crystal	symmetry	system	expt.	functional	volume [Å³ per atom]
orthorhombic Cs₂Li₄BiSb	#25	-	-	PBEsol+D3(BJ)+SOC	29.2
rhombohedral BaCaBi₄O₈	#160	-	-	DFT-r2SCAN	18.3
BaZnSi	P63/mmc	+2.4% biaxial strain in the (10-10) plane	unstrained BaZnSi (P63/mmc): volume = 26.90 Å³/atom (diffraction)	MACE-MPA-0 (machine-learned potential)	28.4
cubic Hf₃Te	#223	-	-	DFT-r2SCAN	21.3